Computed values

SrCe2N3 (P-3m1) by r2SCAN → formation enthalpy -1.50 eV/atom
Pt by EAM (force field) → volume 15.1 Å³ per atom [measured: volume 15.09 Å³/atom (diffraction)]